DFT results

## NiAs-type AlAs, biaxially strained by +2.4% in the (0001) plane
LDA results
average volume per atom: 18.1 Å^3/atom
measured: unstrained AlAs (F-43m): volume = 22.67 Å³/atom (diffraction)